Calculated properties

CaAl2Si2-type BaCd2As2; DFT (PBEsol) (remark: doubtful); lattice thermal conductivity in the c direction at 300 K 2.392 W/m·K [experimental value: thermal conductivity 2.8 W/(m K) (polycrystal, 300 K, less the electrons' part)]
Hf1 Pd1 Si1 (F-43m, cubic); DFT (PBEsol); elastic constant C44 83.57 GPa; isotropic Poisson ratio (VRH) 0.322; longitudinal wave speed c_L in a polycrystal 5.061 km/s; transverse wave speed c_T in a polycrystalline solid 2.596 km/s; Debye temperature from elastic constants 330.4 K